Formula; Symmetry; System; expt.; Functional; Theoretical minimum direct energy gap [eV]
Zr3S5Te; P31m; sheet, 1 layer; -; HSE06+D3; 2.034
vacancy-ordered double perovskite cesium hexachloroplatinate; -; -; optical gap = 2.16 eV (powder); evGW0@r2SCAN; 5.038
O8 Sr6 Zr1; Fm-3m, #225; +1.5% uniaxial deformation along [111]; -; HSE06; 5.243
In1 Si1 Te3; C2/m, #12; -; -; r2SCAN+D3(BJ); 0.868